Calculations on Sc3GaN (Pm-3m) with MS0 yield a volume per atom of 17 Å³/atom.
Calculations on C18H30N4O8S2 (P-1) with r2SCAN+rVV10 yield a volume per atom of 9 Å³/atom.
With PET-MAD-S 1.6+D3(BJ) (machine-learned potential), we obtain for C5H4N2O3S2 (P-1) (at 1 GPa) a volume per atom of 10 Å³/atom. In experiments on C5H4N2O3S2 (P-1) at ambient pressure, the volume is 11.38 Å³/atom (293 K, diffraction).
Calculations on NaCaBi (F-43m) with DFT-PBEsol yield a volume per atom of 34 Å³/atom.
Calculations on Hf2TiCoV4Ge4 (Amm2) (at 10 GPa) with PET-OMat-S (machine-learned potential) yield a volume per atom of 15 Å³/atom.
With DFT (r2SCAN), we obtain for MgNbNi6 (P4/mmm) a volume per atom of 12 Å³/atom.
Calculations on AgInSnSe2S2 (Imma) with DFT (r2SCAN) yield a volume per atom of 24 Å³/atom.
Calculations on Y6GeC2S3 (C2/m) with DFT (r2SCAN) yield a volume per atom of 21 Å³/atom.
Calculations on C20H18CdN8O10 (P-1) with r2SCAN+rVV10 yield a volume per atom of 10 Å³/atom.
Calculations on CaTaN2 (R-3m) with optB88-vdW yield a volume per atom of 12 Å³/atom.
Calculations on Sc3AlN4 (Pm-3m) (-2.25% uniaxial strain along [001]) with PET-OMAD-S (machine-learned potential) yield a volume per atom of 10 Å³/atom.
With DFT (r2SCAN), we obtain for a random solid solution of Zr0.25Y0.75B12 (Fm-3m) a volume per atom of 8 Å³/atom.
Calculations on Na3BO3 (P21/c) with DFT (r2SCAN) yield a volume per atom of 12 Å³/atom. When it is measured, the volume is 12.18 Å³/atom (diffraction).
Calculations on TaV5C4 (C2/m) with DFT (r2SCAN) yield a volume per atom of 11 Å³/atom.
Calculations on SrMgIn2Ga2 (P-3m1) with DFT (r2SCAN) yield a volume per atom of 24 Å³/atom.
Calculations on NbCuSn (Pnma) with DFT (r2SCAN) yield a volume per atom of 17 Å³/atom.
Calculations on HgBr2 (Cmc21) with DFT (LDA) (remark: doubtful: it relaxed to a cell whose proportions differ from the given one's by over 8%) yield a volume per atom of 28 Å³/atom. In experiments on it, the volume is 32.73 Å³/atom (diffraction).
With SevenNet-l3i5+D3(BJ) (machine-learned potential), we obtain for ScSbO4 (P2/c) a volume per atom of 12 Å³/atom.
With DFT (r2SCAN), we obtain for InPbSb (P63mc) a volume per atom of 32 Å³/atom.
Calculations on AgBiW2O8 (C2/m) with DFT (r2SCAN) yield a volume per atom of 13 Å³/atom.
With r2SCAN+rVV10, we obtain for La2AgSe (Cmcm) a volume per atom of 29 Å³/atom.
With r2SCAN+rVV10, we obtain for Ni2GaGe (P21/m) a volume per atom of 13 Å³/atom.
Calculations on LaNi5Cu7 (Imm2) with DFT (r2SCAN) yield a volume per atom of 13 Å³/atom.
With DFT (r2SCAN), we obtain for YNiSn3 (Pbcm) a volume per atom of 23 Å³/atom.